Crystal	Space group	System	experiment	Theory	Remark	Result
Cr3Fe3Ni2C2	P-4m2, tetragonal	-	-	PBEsol	doubtful	volume 10.4 Å^3/atom
Sc5InN6	C2/m	S substituting for N (next to 1 In and 5 Sc), 1 in 12	-	PBEsol	-	substitutional energy 1.18 eV
LiThCd2	Fm-3m, cubic	-	-	PBEsol	-	enthalpy of formation -0.08 eV atom⁻¹
CoNi3Si8	Pm-3m	-	-	PET-OMAD-S (machine-learned potential)	-	incompressibility 164 GPa
ScGeS3	R-3	-	-	rev-vdW-DF2	-	enthalpy of formation -1.13 eV atom⁻¹
L12 YPt3	Pm-3m, cubic	(001) biaxial strain, ε = -1%	-	r²SCAN	-	wavenumber of the lowest-lying optical phonon at the Brillouin zone centre (negative if imaginary) 118.5 cm⁻¹
NbB12	Fm-3m	-	-	r²SCAN	-	D_calc 3.74 g/cm³; energy of cohesion 6.24 eV atom⁻¹; electronic DOS g(E_F) 0.13 per eV per atom
L12 Pt3Sn	Pm-3m, cubic	at a pressure of 9 GPa	-	PBEsol	-	incompressibility 278 GPa
ZrPtGe	F-43m	-	-	WC+SOC	-	theoretical bandgap 1.05 eV
zinc-blende ZnS	F-43m, cubic	at a pressure of 3 GPa	ZnS (F-43m) at ambient pressure: volume 20.51 Å³/atom (diffraction)	Stillinger-Weber (force field)	-	volume 19.2 Å^3/atom
Cs2TaBr6	I4/mmm, tetragonal	-	-	r2SCAN+rVV10	-	largest site-resolved magnetic moment 0.60 Bohr magnetons; μ_0M_s 0.00 T; energy of the lowest non-ferromagnetic order relative to the ferromagnetic state -6 meV per magnetic atom
Au4In3Sn3	P3m1, trigonal	-	-	r²SCAN	-	total magnetic moment per atom 0.00 μB/atom